Task: estimate the HSE06 result for NbSbP2O10 (space group P4mm) (+0.8% biaxial strain parallel to (001)).
Answer: computed smallest direct gap 3.153 eV

Q: What does r2SCAN give for FeTaO4 (space group Pca21)?
A: The largest atomic moment is 3.64 μB, the magnetisation is 0.00 T and the lead of parallel spins over the best other order is -327.9 meV per magnetic atom.
Experimentally, FeTaO4 (P42/mnm) has an ordered moment of 2.96 μB (for Fe, 77 K).

Q: What does r2SCAN give for Ba3As2 (space group P-3m1)?
A: The density is 4.882 g/cm³, the mean distance to the nearest neighbour is 3.339 Å, the lattice constant a is 5.581 Å, the lattice constant c is 7.085 Å and the mean distance from the As site to its 8 nearest neighbours is 3.454 Å.
In the lab, Ba3As2 (phase not stated) shows a density of 4.1 g/cm³ (288 K).

Task: estimate the PBEsol result for Pd$_{2}$OCl$_{2}$ (space group I4$_{1}$/amd, no. 141).
Answer: mean electron mass 1.19 electron masses

Q: What does vdW-DF3-opt2 give for YAg (space group Pm-3m)?
A: The lattice constant a is 3.604 Å.
Measurements on it find a = 3.619 Å (300 K).

Q: What does r2SCAN give for CaPdIn4 (space group Pmma)?
A: The resistivity times mean free path along worst axis is 24.1 ×10⁻¹⁶ Ω m².

Q: What does HSE06 + SOC give for SrCuScTe$_{2}$S (space group Cmcm, no. 63)?
A: The undoped Seebeck coefficient with scattering by density of states (600 K) is -75 μV/K and the undoped Seebeck coefficient with scattering by density of states (900 K) is -115 μV/K.

Task: estimate the r2SCAN result for La$_{2}$Pd$_{5}$Si (space group I4mm, no. 107).
Answer: colour CIELAB (L*) 74, colour CIELAB (a*) 3, colour CIELAB (b*) 6 and colour CIELAB (C*) 6

Task: estimate the r²SCAN shifted to the HSE06 gap result for CuCoSnS$_{4}$ (space group Imma, no. 74).
Answer: computed onset above band gap 0.10 eV, onset of direct absorption at 10 per μm 1.74 eV, direct absorption at 589 nm 27 per μm and efficiency of an ideal solar cell 0.5 μm thick by direct absorption 29.7 %

Task: estimate the r²SCAN+rVV10 result for trigonal La$_{2}$O$_{3}$(0001) on rhombohedral BiI$_{3}$(0001).
Answer: work of separation 0.27 J/m², shortest distance across 3.24 Å and interface dipole 0.04 eV

Q: What does r2SCAN give for V3C2P (space group P63/mmc)?
A: The wavelength (dip in reflectance) is 500 nm and the reflectance (dip in reflectance) is 44 %.

Task: estimate the r²SCAN+rVV10 result for MoP$_{2}$O$_{8}$ (space group P2$_{1}$2$_{1}$2, no. 18).
Answer: mean Bader charge (Mo) 2.80 e, mean Bader charge (P) 3.91 e and mean Bader charge (O) -1.33 e

Task: estimate the TPSS result for WRu$_{4}$Al$_{3}$ (space group I4/mmm, no. 139).
Answer: density of states within about 0.2 eV of the Fermi level 0.327 states/eV per atom

Q: What does r2SCAN give for Pt$_{2}$AuIn$_{2}$ (space group Immm, no. 71)?
A: The colour CIELAB (L*) is 75, the colour CIELAB (a*) is 1, the colour CIELAB (b*) is -4 and the colour CIELAB (C*) is 4.

Task: estimate the r2SCAN result for ZrCo$_{5}$B$_{2}$ (space group Immm, no. 71).
Answer: states at the Fermi level per eV per atom of its element (Zr 4d) 0.48, states at the Fermi level per eV per atom of its element (Co 3d) 0.73 and states at the Fermi level per eV per atom of its element (B 2p) 0.15

Task: estimate the r²SCAN+U result for SrCuPuO$_{5}$ (space group C2/c, no. 15).
Answer: field gradient Vzz (Sr) 10.6 ×10²¹ V/m², field gradient's asymmetry (Sr) 0.18, quadrupole coupling size (Sr) 77.9 MHz, highest NQR line (Sr) 12.9 MHz, field gradient Vzz (Cu) 9.98 ×10²¹ V/m² and field gradient's asymmetry (Cu) 0.23

Q: What does r²SCAN with HSE06 band edges give for an Al monovacancy in Cu$_{3}$GaAl$_{2}$Se$_{6}$ (space group C2, no. 5) (2a site at x = 0, y = 0.5, z = 0, growth conditions giving the lowest defect formation energy) (remark: further charges may be stable)?
A: The formation energy with Fermi level in mid gap is 1.42 eV.

Task: estimate the r2SCAN result for Hf$_{3}$Zr$_{3}$CrBi$_{2}$ (space group P-62m, no. 189).
Answer: site moments (Cr) 2.54 μB

Task: estimate the r2SCAN result for TaB (space group Cmcm, no. 63).
Answer: lattice constant a 3.278 Å, lattice constant b 8.685 Å and lattice constant c 3.155 Å
Measurements on it find a = 3.28, b = 8.67, c = 3.15 Å (polycrystal, X-ray diffraction, on the paper's own axes).

Q: What does r²SCAN+rVV10 give for Ba$_{2}$SiS (space group Cmcm, no. 63)?
A: The nearest neighbours (Si–Si) is 2.54 Å and the nearest neighbours (Ba–S) is 3.12 Å.

Task: estimate the LDA result for N incorporated on the O sublattice (site 3 of 3) in Y$_{2}$ZrO$_{5}$ (space group C2/c, no. 15) (on 1 of 20 sublattice sites).
Answer: net spin moment of the cell 1 μB and largest spin moment on one atom 0.491 μB

Q: What does r2SCAN give for Mn$_{4}$Co$_{3}$ (space group R-3, no. 148)?
A: The states at the Fermi level is 0.56 per eV per atom.

Q: What does r2SCAN give for LiCa$_{3}$OsO$_{6}$ (space group R-3c, no. 167)?
A: The distance to the next valence band of its spin is 0.00 eV.

Task: estimate the r2SCAN result for TiMnIr$_{2}$ (space group P4/mmm, no. 123).
Answer: field gradient Vzz (Ti) -1.22 ×10²¹ V/m², field gradient's asymmetry (Ti) 0.06, quadrupole coupling size (Ti) 7.30 MHz, highest NQR line (Ti) 1.56 MHz, field gradient Vzz (Mn) 1.03 ×10²¹ V/m² and field gradient's asymmetry (Mn) 0.01